{"compound": "ZnAg2SiO4", "space_group": "Pc, No. 7", "method": "PET-MAD-S 1.6 (machine-learned potential)", "remark": "without LO-TO splitting", "highest Γ-point phonon frequency [1/cm]": 907}
{"compound": "NaAl(CO3)(OH)2", "space_group": "Imma, No. 74", "measured": "highest zone-centre phonon = 3280 cm⁻¹ (powder, infrared absorption)", "method": "DFT-r2SCAN", "remark": "without LO-TO splitting", "highest Γ-point phonon frequency [1/cm]": 3431}
{"compound": "ZrTiHf2O8", "space_group": "C222", "method": "DFT-PBEsol", "remark": "without LO-TO splitting", "highest Γ-point phonon frequency [1/cm]": 823}
{"compound": "ZrCaN2", "space_group": "R-3m, No. 166", "method": "SevenNet-0 (machine-learned potential)", "remark": "without LO-TO splitting", "highest Γ-point phonon frequency [1/cm]": 565}
{"compound": "AlIn4AgTe8", "space_group": "P-42m, No. 111", "method": "DFT-PBEsol", "remark": "without LO-TO splitting", "highest Γ-point phonon frequency [1/cm]": 307}
{"compound": "Ti2SiAsTe2", "space_group": "P-4m2, No. 115", "method": "r2SCAN+D3(BJ)", "remark": "without LO-TO splitting", "highest Γ-point phonon frequency [1/cm]": 357}
{"compound": "Pb2Sr2KRb3", "space_group": "Pm, No. 6", "method": "PET-OMAD-S (machine-learned potential)", "remark": "without LO-TO splitting", "highest Γ-point phonon frequency [1/cm]": 139}
{"compound": "HfTe3", "space_group": "P2_1/m, No. 11", "method": "r2SCAN+rVV10", "remark": "without LO-TO splitting", "highest Γ-point phonon frequency [1/cm]": 181}
{"compound": "MnCaSi2O6", "space_group": "R-3, No. 148", "system": "-2% uniaxial strain parallel to [11-20]", "method": "DFT-r2SCAN", "remark": "without LO-TO splitting", "highest Γ-point phonon frequency [1/cm]": 1089}
{"compound": "Hg2Cd2MgTe5", "space_group": "I-4m2, No. 119", "method": "DFT-PBEsol", "remark": "without LO-TO splitting", "highest Γ-point phonon frequency [1/cm]": 262}
{"compound": "gamma-BeNa2F4", "space_group": "Pnma, No. 62", "method": "DFT-r2SCAN", "remark": "without LO-TO splitting", "highest Γ-point phonon frequency [1/cm]": 861}
{"compound": "CuInCa2P2", "space_group": "P-6m2, No. 187", "method": "DFT-PBEsol", "remark": "without LO-TO splitting", "highest Γ-point phonon frequency [1/cm]": 354}
{"compound": "Ti2HfGeO8", "space_group": "Cmm2, No. 35", "method": "DFT-PBEsol", "remark": "without LO-TO splitting", "highest Γ-point phonon frequency [1/cm]": 796}
{"compound": "Ta4Ni3", "space_group": "P6/mmm", "method": "DFT-PBEsol", "remark": "without LO-TO splitting", "highest Γ-point phonon frequency [1/cm]": 333}
{"compound": "InGaAl3Sb5", "space_group": "R3m", "method": "DFT-r2SCAN", "remark": "without LO-TO splitting", "highest Γ-point phonon frequency [1/cm]": 327}
{"compound": "L12 Ni3Mn", "system": "-2% uniaxial strain parallel to [110]", "method": "DFT-r2SCAN", "remark": "without LO-TO splitting", "highest Γ-point phonon frequency [1/cm]": 310}
{"compound": "Co2CaBa3O8", "space_group": "P-3m1, No. 164", "method": "r2SCAN+U", "remark": "has imaginary modes; without LO-TO splitting", "highest Γ-point phonon frequency [1/cm]": 777}
{"compound": "YbSe", "space_group": "Pm-3m, No. 221", "method": "DFT-HSE06", "remark": "without LO-TO splitting", "highest Γ-point phonon frequency [1/cm]": 68}
{"compound": "Cd2MgS3", "space_group": "P3m1, No. 156", "method": "DFT-PBEsol", "remark": "without LO-TO splitting", "highest Γ-point phonon frequency [1/cm]": 367}
{"compound": "Ag3Cd", "space_group": "Pm-3m", "system": "on the lattice of Ag3In", "method": "PET-OMat-S (machine-learned potential)", "remark": "without LO-TO splitting", "highest Γ-point phonon frequency [1/cm]": 135}
{"compound": "In3AuAs2S2", "space_group": "P-4m2, No. 115", "method": "DFT-r2SCAN", "remark": "without LO-TO splitting", "highest Γ-point phonon frequency [1/cm]": 283}
{"compound": "Cd2HgSSe2", "space_group": "Imm2, No. 44", "method": "PET-OMat-S (machine-learned potential)", "remark": "without LO-TO splitting", "highest Γ-point phonon frequency [1/cm]": 231}
{"compound": "Ge2Sb2Te5", "space_group": "Cm, No. 8", "measured": "Ge2Sb2Te5 (alloy, P-3m1): highest zone-centre phonon = 173.4 cm⁻¹ (Raman scattering at 633 nm)", "method": "r2SCAN+rVV10", "remark": "has imaginary modes; without LO-TO splitting", "highest Γ-point phonon frequency [1/cm]": 166}
{"compound": "AlPO4", "space_group": "P63mc", "method": "DFT-r2SCAN", "remark": "has imaginary modes; without LO-TO splitting", "highest Γ-point phonon frequency [1/cm]": 1283}